Reported measurements

Ba3NdRu2O9 (P63/mmc, 30 atoms per cell, powder, neutron Rietveld) by measurement -> unit cell volume 449.8 Å³, or 14.99 Å³ per atom
Ca5Si3 (I4/mcm, Z = 4) by measurement -> unit cell volume 868.1 Å³, or 27.13 Å³ per atom